RbKCu2C4 (space group P-4m2), at 2 GPa | hybrid DFT (HSE06) | lattice constant a: 4.902 Å | c lattice constant: 7.393 Å | density: 2.801 g/cc | avg. NN distance rNN: 1.861 Å | distance from rubidium to the closest atom in its first coordination shell: 3.213 Å | longest Rb–neighbour distance in the first coordination sphere: 3.213 Å
In4N2AsSb (space group Pmm2) | DFT (r2SCAN) | lattice constant a: 3.914 Å | unit cell dimension b: 8.030 Å | c lattice constant: 5.743 Å | density: 6.291 g/cc | avg. NN distance rNN: 2.359 Å
spinel TiS2, Lu substitutional on Ti, 1 in 16 | DFT (r2SCAN) | lattice constant a: 9.878 Å | average distance from the dopant site to its 6 nearest neighbors: 2.626 Å | volumetric strain based on volume per atom: 2.058 %
Cr1 Ir1 Ta2 (space group P4/mmm, #123), -2.4% biaxial strain in the (001) plane | DFT (r2SCAN) | lattice constant a: 3.061 Å | c lattice constant: 6.437 Å | density: 16.69 g/cc | avg. NN distance rNN: 2.661 Å | distance from tantalum to the closest atom in its first coordination shell: 2.623 Å | longest Ta–neighbour distance in the first coordination sphere: 3.474 Å
Ca2 F2 Li2 S1 Te1 (space group P4mm, #99) | rev-vdW-DF2 | lattice constant a: 3.972 Å | c lattice constant: 8.930 Å | density: 3.438 g/cc | avg. NN distance rNN: 2.431 Å
I1 O1 Y1 (space group R-3m, #166), -2.4% biaxial strain in the (0001) plane | r2SCAN+D3(BJ) | lattice constant a: 3.810 Å | c lattice constant: 32.40 Å | density: 5.671 g/cc | avg. NN distance rNN: 2.551 Å | distance from iodine to the closest atom in its first coordination shell: 3.112 Å | longest I–neighbour distance in the first coordination sphere: 3.112 Å
Nb2Co7 (space group C2/m) | DFT (PBEsol) | lattice constant a: 4.505 Å | unit cell dimension b: 7.960 Å | c lattice constant: 6.071 Å | density: 9.518 g/cc | avg. NN distance rNN: 2.366 Å | ∠(a, c) of the conventional cell: 106.5 degrees [experimental value: a = 4.587, b = 8.151, c = 6.222 Å (synchrotron powder X-ray diffraction, on the paper's own axes)]
TiSn2PtS8 (space group Cm), at 4 GPa | r2SCAN+rVV10 | lattice constant a: 22.05 Å | unit cell dimension b: 3.542 Å | c lattice constant: 6.183 Å | density: 5.275 g/cc | avg. NN distance rNN: 2.430 Å | distance from platinum to the closest atom in its first coordination shell: 2.381 Å
B6 Sr1 (space group Pm-3m, #221) | DFT (PBE) | lattice constant a: 4.196 Å [experimental value: a = 4.195 Å (CaB6 type)]
C5 Cr1 Nb2 Ta2 (space group R-3m, #166), Hf substitutional on Ta, 1 in 8 | DFT (r2SCAN) | lattice constant a: 3.157 Å | c lattice constant: 37.76 Å | average distance from the dopant site to its 6 nearest neighbors: 2.253 Å | volumetric strain based on volume per atom: 0.587 %
m-GaTe | DFT (PBE) | lattice constant a: 19.022 Å | unit cell dimension b: 4.145 Å | c lattice constant: 11.122 Å | lattice angle β: 109.34 degrees [experimental value: a = 17.404, b = 4.077, c = 10.456 Å (on the paper's own axes)]
Ge1 In2 Li2 Se6 (space group Cc, #9) | BEEF-vdW | lattice constant a: 13.061 Å | unit cell dimension b: 7.611 Å | c lattice constant: 12.988 Å | lattice angle β: 109.88 degrees [experimental value: a = 12.723, b = 7.453, c = 12.67 Å (single crystal, 296 K, single-crystal diffraction, on the paper's own axes)]
Al1 P1 S4 (space group I-4, #82) | DFT (r2SCAN) | lattice constant a: 5.590 Å | c lattice constant: 8.710 Å | density: 2.272 g/cc | avg. NN distance rNN: 2.085 Å | distance from phosphorus to the closest atom in its first coordination shell: 2.048 Å | longest P–neighbour distance in the first coordination sphere: 2.048 Å
kotulskite (PdTe), Br substitutional on Te, 1 in 16 | DFT (r2SCAN) | lattice constant a: 4.173 Å | c lattice constant: 5.760 Å | average distance from the dopant site to its 6 nearest neighbors: 2.920 Å | volumetric strain based on volume per atom: -0.041 %
Fe2 Ga2 Ge1 (space group C2/m, #12) | DFT (r2SCAN) (remark: not the ground state) | lattice constant a: 7.178 Å | unit cell dimension b: 4.146 Å | c lattice constant: 4.980 Å | density: 7.255 g/cc | avg. NN distance rNN: 2.448 Å | mean Ge–neighbor distance (6 nearest neighbors): 2.446 Å
MnP-type PdSn | DFT (PBEsol) | lattice constant a: 6.129 Å | unit cell dimension b: 3.932 Å | c lattice constant: 6.300 Å | density: 9.850 g/cc | avg. NN distance rNN: 2.659 Å [experimental value: a = 6.13 Å (oP8, on the paper's own axes)]
Ga5 U3 (space group Cmmm, #65), Ge substitutional on Ga (site 2 of 3), 20% Ge | DFT (PBEsol) | lattice constant a: 8.043 Å | unit cell dimension b: 9.019 Å | c lattice constant: 3.884 Å | average distance from the dopant site to its 12 nearest neighbors: 2.949 Å | volumetric strain based on volume per atom: -0.004 %
Nb2Mo5W5 (space group P2/c), +0.5% biaxial strain in the (001) plane | DFT (r2SCAN) | lattice constant a: 6.385 Å | unit cell dimension b: 6.398 Å | c lattice constant: 10.04 Å | density: 13.54 g/cc | avg. NN distance rNN: 2.738 Å | distance from molybdenum to the closest atom in its first coordination shell: 2.711 Å
Ca2 O4 Ti1 (space group P4_122, #91) | hybrid DFT (HSE06) | lattice constant a: 6.565 Å | c lattice constant: 8.802 Å | density: 3.362 g/cc | avg. NN distance rNN: 2.036 Å | distance from calcium to the closest atom in its first coordination shell: 2.228 Å | longest Ca–neighbour distance in the first coordination sphere: 2.364 Å
Pt2 Se6 Sn1 (space group C2/m, #12) | r2SCAN+D3(BJ) | lattice constant a: 11.80 Å | unit cell dimension b: 3.746 Å | c lattice constant: 10.36 Å | density: 7.764 g/cc | avg. NN distance rNN: 2.529 Å | ∠(a, c) of the conventional cell: 113.4 degrees
Cu1 La5 (space group P4/mmm, #123) | DFT (r2SCAN) | lattice constant a: 3.719 Å | c lattice constant: 14.23 Å | density: 6.392 g/cc | avg. NN distance rNN: 3.415 Å | mean Cu–neighbor distance (8 nearest neighbors): 3.128 Å
ZrS3 (space group P21/m) | r2SCAN+D3(BJ) | lattice constant a: 5.134 Å | unit cell dimension b: 3.633 Å | c lattice constant: 8.981 Å | density: 3.746 g/cc | avg. NN distance rNN: 2.332 Å | ∠(a, c) of the conventional cell: 97.27 degrees [experimental value: a = 5.12, b = 3.62, c = 8.98 Å (powder X-ray diffraction, on the paper's own axes), density = 3.82 g/cm³]
Na3InCl6 (space group R-3), Br substituting for Cl, 1 in 18 | hybrid DFT (HSE06) | lattice constant a: 7.075 Å | average distance from the dopant site to its 4 nearest neighbors: 2.903 Å | volumetric strain based on volume per atom: 0.963 %
Ca1 Mg3 Se4 (space group Cm, #8), at 2 GPa | DFT (r2SCAN) | lattice constant a: 13.76 Å | unit cell dimension b: 4.503 Å | c lattice constant: 8.079 Å | density: 3.514 g/cc | avg. NN distance rNN: 2.614 Å | distance from magnesium to the closest atom in its first coordination shell: 2.520 Å
chernovite-(Y) (YAsO4) | MS2 | lattice constant a: 7.066 Å | c lattice constant: 6.289 Å [experimental value: a = 7.039, c = 6.272 Å (chernovite, single crystal)]
O6 Sr2 Ta1 Y1 (space group P2_1/c, #14) | revPBE+D3 | lattice constant a: 5.809 Å | unit cell dimension b: 5.892 Å | c lattice constant: 10.078 Å | lattice angle β: 125.01 degrees
Cd1 Se3 Zn2 (space group P3m1, #156) | DFT (r2SCAN) | lattice constant a: 4.107 Å | c lattice constant: 10.16 Å